First-principles data

Task: estimate the r²SCAN+U shifted to the HSE06 gap result for CeCsF6Rb2 (P21/c).
Answer: onset of direct absorption at 1 per μm 5.34 eV, computed onset above band gap 1.76 eV, onset of direct absorption at 10 per μm 9.19 eV, direct absorption at 589 nm 0.00 per μm and efficiency of an ideal solar cell 0.5 μm thick by direct absorption 0.0 %

Task: estimate the r²SCAN+D3(BJ)-ATM result for InO6SnSrY (R3).
Answer: computed band gap 2.98 eV

Q: What does PBEsol give for In2RbSe4Tl (P-6m2) (+1% isotropic strain within the (10-10) plane)?
A: The lowest optical phonon at the zone centre (negative if imaginary) is 32.21 cm⁻¹.

Task: estimate the r2SCAN result for silver titanyl phosphate (C2/c).
Answer: energy of formation -2.36 eV/atom

Task: estimate the r2SCAN result for Bi2Si2Ti5 (Cmce).
Answer: energy of formation -0.55 eV/atom

Q: What does r2SCAN give for Ba4In3Rh2 (C2/m)?
A: The resistivity times mean free path along worst axis is 52.0 ×10⁻¹⁶ Ω m² and the spin polarisation of current is 13 %.

Task: estimate the r2SCAN result for Mg2NiSn2 (I41/amd).
Answer: states at the Fermi level per eV per atom of its element (Ni 3d) 0.42, states at the Fermi level per eV per atom of its element (Sn 5s) 0.061 and states at the Fermi level per eV per atom of its element (Sn 5p) 0.57

Task: estimate the PBE result for sodium tungstate (Fd-3m).
Answer: lattice constant a 9.241 Å
In experiments on it, a = 9.122 Å (cubic spinel, ceramic, 300 K, powder XRD).